Calculated properties

Crystal & Symmetry & System & Theory & Remark & Result & experiment \\
\hline
Im-3m Li(110) on Fdd2 Y3Ge5(001) & - & - & r²SCAN+rVV10 & - & work of separation 2.03 J/m²; shortest distance across 2.51 Å; contact potential -1.08 eV & - \\
C$_{26}$H$_{16}$N$_{4}$O$_{4}$ & P$\bar{1}$ & - & r²SCAN+rVV10 & - & mean Bader basin volume (C) 8.9 Å³; mean Bader basin volume (H) 6.2 Å³; mean Bader basin volume (O) 17.2 Å³; mean Bader basin volume (N) 13.8 Å³ & - \\
GaN & - & Fe migration by the interstitial mechanism, wurtzite, charge +1, unpaired electrons: 3 & CCSD(T) embedded in RPA+ & In earlier runs, with structures that HSE06 relaxed itself, its barrier was 0.96 eV, so r2SCAN's may not suit this or the later methods; The program warned of embedding_open_shell_cut; this method missed its lab check & migration barrier (within the (0 0 1) plane) 0.84 eV & - \\
MnSbPoO$_{6}$ & Cc & - & r²SCAN+U & - & Curie temperature 16 K; mean field temperature 22 K; Curie Weiss temperature 22 K; magnon bandwidth 5.1 meV; spin wave stiffness 14 meV Å²; exchange stiffness 0.19 pJ/m & - \\
CuIn$_{3}$P$_{2}$S$_{2}$ & P$\bar{4}$m2 & - & r2SCAN meta-GGA & - & field gradient Vzz (Cu) 0.90 ×10²¹ V/m²; field gradient's asymmetry (Cu) 0.00; quadrupole coupling size (Cu) 4.80 MHz; highest NQR line (Cu) 2.40 MHz; field gradient Vzz (P) 0.83 ×10²¹ V/m²; field gradient's asymmetry (P) 0.33 & - \\
Dy$_{3}$CuGeSe$_{7}$ & P6$_{3}$ & Cu antisite on the Dy site, at the allowed chemical potentials that minimize its formation energy & r²SCAN with HSE06 band edges & - & formation energy with Fermi level at valence band top (charge -1) 2.41 eV; formation energy with Fermi level at valence band top (charge -2) 3.52 eV & - \\
ordered Cs$_{2}$S$_{0.5}$Se$_{0.5}$ & R$\bar{3}$m & - & B3PW91 & - & calculated band gap 3.21 eV & - \\
ZrCuAgZn & F$\bar{4}$3m & - & r2SCAN meta-GGA & - & states at the Fermi level 0.33 per eV per atom & - \\
TaMo$_{4}$Si$_{3}$ & I4/mcm & - & r2SCAN meta-GGA & - & quadrupole coupling size (Mo) 2.74 MHz; highest NQR line (Mo) 0.807 MHz & - \\
VRh2Al3 & P4/mmm & - & r2SCAN meta-GGA & - & bulk modulus 171 GPa & - \\
V$_{7}$Ru & I4/mmm & - & r²SCAN+rVV10 & - & volume 13.1 Å³/atom & - \\
C12H16Br2 & P21/c & - & r²SCAN+rVV10 & - & calculated least direct gap 3.20 eV & - \\
Ti$_{2}$Pd & - & (101)-cut slab, thickness ~12 Å, Hf replacing the outermost Ti atoms & r2SCAN meta-GGA & - & work function 3.27 eV & - \\
GdMg11FeSi11O36 & Pm & - & HSEsol & - & density 4.58 g/cm³; energy above competing phases 221 meV/atom & - \\
ordered Cd$_{0.25}$Zn$_{0.75}$S & P$\bar{4}$m2 & - & evGW0@r²SCAN & - & calculated band gap 3.16 eV & Cd0.25Zn0.75S (alloy, P63mc): band gap 3.2 eV (film, optical absorption) \\
Fe$_{3}$Pd$_{3}$Mn$_{2}$ & Pmmm & ε$_{biax}$ = +1.6% in the (001) plane, all other strains zero & GGA-PBEsol & not the ground state & density of states within about 0.2 eV of the Fermi level 1.057 states/eV per atom; spin polarisation near the Fermi level -59.38 %; largest spin moment on one atom 3.569 μB; energy relative to the unstrained cell 6.950 meV/atom; mean in-plane stress, positive in tension 5.038 GPa & - \\
tetragonal NaAlH$_{4}$ (001) & - & - & r2SCAN meta-GGA & - & surface energy 0.20 J/m2 & - \\
(NH$_{4}$)$_{2}$Fe(C$_{2}$O$_{4}$)Cl$_{3}$·2H$_{2}$O & P2$_{1}$/m & - & r²SCAN+U+rVV10 & - & electron mass (along b) 50 m_e & - \\
NaCaTlPb & F-43m & - & r2SCAN meta-GGA & - & calculated band gap with spin-orbit coupling 0.00 eV & - \\
C6H6N2O & P21/c & - & r²SCAN+rVV10 & - & energy of formation -0.18 eV/atom & - \\
BaRh$_{4}$Si$_{4}$ & I4/m & - & r2SCAN meta-GGA & - & unscreened plasma energy of free electrons 3.34 eV; least unscreened plasma energy over polarisations 2.72 eV; lowest plasmon 13.80 eV; plasmonic quality −ε1/ε2 at 633 nm 0.09; sunlight absorbed by an opaque piece 45 %; daylight through a 10 nm film 30 % & - \\
Ga$_{4}$GeSb$_{2}$Se & I$\bar{4}$2m & - & r²SCAN+rVV10 & - & energy above hull 27 meV/atom; cohesive energy 3.31 eV/atom; density 5.39 g/cm³; formation energy with spin-orbit coupling -0.245 eV/atom & - \\
AgHgF$_{4}$ & I4/mcm & - & r2SCAN meta-GGA & - & energy above hull 0.0 meV/atom; cohesive energy 2.62 eV/atom; density 7.58 g/cm³; formation energy with spin-orbit coupling -1.468 eV/atom & - \\
TaVCo$_{6}$ & Cmmm & - & SevenNet-0 (machine-learned potential) & without LO-TO splitting & top optical phonon 251 cm-1 & - \\